When indium pyrosilicate in C2/m, No. 12 is calculated with r²SCAN+rVV10, the net moment is 0.00 μB/atom. We ran r²SCAN+rVV10 on chalcopyrite copper indium disulfide and found that its net moment is 0.00 μB/atom. We ran DFT (r2SCAN) on Ti5Al2C2N in R-3m, No. 166 and found that its net moment is 0.00 μB/atom. When CaCuMnSe3 in P2_1/m, No. 11 is calculated with DFT (r2SCAN), the net moment is 0.68 μB/atom. When manganese(I) fluoride in R-3m, No. 166 is calculated with hybrid DFT (HSE06), the net moment is 0.00 μB/atom. We ran r²SCAN+D3 on NaYbS2 in R-3m, No. 166 (remark: in its own antiferromagnetic order) and found that its net moment is 0.00 μB/atom. Measurements on it find a saturation moment per atom of 0.4 μB (in a saturating field, in the basal plane, high-field magnetization). When BiScIrO6 in P21212 is calculated with r²SCAN+rVV10, the net moment is 0.00 μB/atom. We ran DFT-PBEsol on IrCo2Ni2 in P4/n, No. 85 (superlattice, 2/2 stacking) (remark: doubtful) and found that its net moment is 0.73 μB/atom.